Calculated properties

At the PBEsol+DMFT level, FeCr2S4 in C2/m (at 12 GPa) shows a Sommerfeld constant of 14.343 mJ/(mol K²).

According to r²SCAN, Y2Ta4Ga3N3 in C2/c has an energy above the ground-state hull of 118 meV/atom, an E_coh per atom of 6.20 eV atom⁻¹, a DOS at EF of 0.32 per eV per atom, a γ_bare of 9.0 mJ/(mol K²), a density of 10.56 g/cm³ and a formation energy per atom including spin-orbit coupling of -0.950 eV atom⁻¹.

According to PBEsol+DMFT, CaNbS3 in Pm-3m has a Sommerfeld constant of 3.905 mJ/(mol K²).

According to PBEsol+DMFT, Hf5MoN6 in P-62m has a Sommerfeld constant of 10.63 mJ/(mol K²).

According to PBEsol+DMFT, LiRu2Si in Fm-3m has a Sommerfeld constant of 10.544 mJ/(mol K²).

At the r²SCAN level, body-centered cubic V shows a superconducting gap spread of 11 %, a London magnetic penetration depth of 40 nm, a SC coherence length (ξ) of 6.9 nm, a renormalized Sommerfeld coefficient γ0(1 + λep) of 11 mJ/(K² mol of formula units), a spin-summed Fermi-level DOS of 1.65 per eV per atom and an ωp of 8.2 eV. Experiment gives it a Sommerfeld coefficient of 9.26 mJ/(mol K²) (low-temperature calorimetry) and a plasma energy of 4.9 eV (295 K, Drude fit).

At the PBEsol+DMFT level, Ir2MoTa in Pmmm shows a Sommerfeld constant of 7.276 mJ/(mol K²).

At the PBEsol+DMFT level, AlFe2Hf in Fm-3m shows a Sommerfeld constant of 24.860 mJ/(mol K²).

According to r2SCAN+rVV10, ClSc in R-3m has an energy above the ground-state hull of 0.0 meV/atom, an E_coh per atom of 4.50 eV atom⁻¹, a DOS at EF of 0.60 per eV per atom, a γ_bare of 2.82 mJ/(mol K²) and a density of 2.91 g/cm³.

According to r²SCAN, β-Ge3N4 has a vibrational entropy S_vib at T = 50 K of 4.2 J/(mol K), a vibrational entropy S_vib at T = 100 K of 21.0 J/(mol K), a vibrational entropy S_vib at T = 200 K of 65.1 J/(mol K), a vibrational entropy S_vib at T = 298 K of 105.0 J/(mol K), a vibrational entropy S_vib at T = 600 K of 199.5 J/(mol K) and a vibrational entropy S_vib at T = 1000 K of 281.4 J/(mol K). Experimentally, Ge3N4 (phase not stated) has a standard entropy of 155 J/(mol K).

At the r²SCAN level, GaMg3Sn4Sr2 in P-4m2 shows an energy above the ground-state hull of 71 meV/atom, an E_coh per atom of 2.88 eV atom⁻¹, a DOS at EF of 0.21 per eV per atom, a γ_bare of 4.9 mJ/(mol K²), a density of 4.76 g/cm³ and a formation energy per atom including spin-orbit coupling of -0.417 eV atom⁻¹.

At the r2SCAN+rVV10 level, AgAs2Cs4Cu in C2/m shows a vibrational entropy S_vib at T = 50 K of 105.6 J/(mol K), a vibrational entropy S_vib at T = 100 K of 212.0 J/(mol K), a vibrational entropy S_vib at T = 200 K of 338.4 J/(mol K), a vibrational entropy S_vib at T = 298 K of 416.0 J/(mol K), a vibrational entropy S_vib at T = 600 K of 553.6 J/(mol K) and a vibrational entropy S_vib at T = 1000 K of 655.2 J/(mol K).

At the r²SCAN level, ordered MnFeCoGa0.5Al0.5 in P-4m2 shows an energy above the ground-state hull of 161 meV/atom, an E_coh per atom of 4.08 eV atom⁻¹, a DOS at EF of 0.59 per eV per atom, a γ_bare of 5.56 mJ/(mol K²) and a density of 7.52 g/cm³.

At the PBEsol+DMFT level, B2Co2FeNi in Fmm2 shows a Sommerfeld constant of 77.28 mJ/(mol K²).

According to r²SCAN, ScY3Zn8 in R3m has an energy above the ground-state hull of 71 meV/atom, an E_coh per atom of 2.72 eV atom⁻¹, a DOS at EF of 0.58 per eV per atom, a γ_bare of 16.4 mJ/(mol K²) and a density of 6.32 g/cm³.

At the r²SCAN level, Zr6MoPd in I4/mmm shows an energy above the ground-state hull of 67 meV/atom, an E_coh per atom of 5.63 eV atom⁻¹, a DOS at EF of 1.12 per eV per atom, a γ_bare of 21.20 mJ/(mol K²) and a density of 7.49 g/cm³.

According to r²SCAN, orthorhombic Ni10Zr7 in Cmce has an energy above the ground-state hull of 19 meV/atom, an E_coh per atom of 5.51 eV atom⁻¹, a DOS at EF of 0.70 per eV per atom, a γ_bare of 27.9 mJ/(mol K²) and a density of 7.93 g/cm³.

At the r2SCAN+rVV10 level, C:H glass (58 at.% C and 42 at.% H, 1.944 g/cm3) (remark: a learned potential made the glass; the glass is under strong stress) shows a phonon contribution to the entropy at 300 K of 0.610 k_B per atom and a zero-point energy of 230 meV/atom.

At the r²SCAN level, Bi2InO5 in Pnma shows an energy above the ground-state hull of 97 meV/atom, an E_coh per atom of 3.95 eV atom⁻¹, a DOS at EF of 0.18 per eV per atom, a γ_bare of 3.36 mJ/(mol K²), a density of 8.56 g/cm³ and a formation energy per atom including spin-orbit coupling of -1.182 eV atom⁻¹.

According to r²SCAN, BFe3 in P42/n has an energy above the ground-state hull of 18 meV/atom, an E_coh per atom of 5.21 eV atom⁻¹, a DOS at EF of 0.41 per eV per atom, a γ_bare of 3.92 mJ/(mol K²) and a density of 7.50 g/cm³. As measured, BFe3 (tetragonal, I-4) has a density of 7.3 g/cm³ (theoretical density).

According to r²SCAN, C2In3La9 in P-3m1 has an energy above the ground-state hull of 0.0 meV/atom, an E_coh per atom of 4.61 eV atom⁻¹, a DOS at EF of 0.53 per eV per atom, a γ_bare of 17.5 mJ/(mol K²) and a density of 6.38 g/cm³.

At the r2SCAN+rVV10 level, LaScSe3 in Pnma shows a constant-volume heat capacity at 50 K of 44.5 J/(mol K), a constant-volume heat capacity at 100 K of 88.0 J/(mol K), a constant-volume heat capacity at 200 K of 113.0 J/(mol K), a constant-volume heat capacity at 298 K of 119.0 J/(mol K), a constant-volume heat capacity at 600 K of 123.5 J/(mol K) and a constant-volume heat capacity at 1000 K of 124.0 J/(mol K).

At the r2SCAN+DMFT at 600 K with a fixed double counting level, CCrMnTi in P4/mmm (double counting: fixed, bands: r2scan, kelvin: 600) shows a magnetic-ion PDOS normalized to the total DOS at the poorer DMFT gap edge (0 when the gap is absent or determined by a wide band) of 0.00 % and an electronic heat capacity coefficient by DMFT of 18.0 mJ/(mol K²).

At the r2SCAN+U level, CuNi9O10 in P-1 shows a constant-volume heat capacity at 50 K of 34 J/(mol K), a constant-volume heat capacity at 100 K of 150 J/(mol K), a constant-volume heat capacity at 200 K of 328 J/(mol K), a constant-volume heat capacity at 298 K of 406 J/(mol K), a constant-volume heat capacity at 600 K of 472 J/(mol K) and a constant-volume heat capacity at 1000 K of 488 J/(mol K).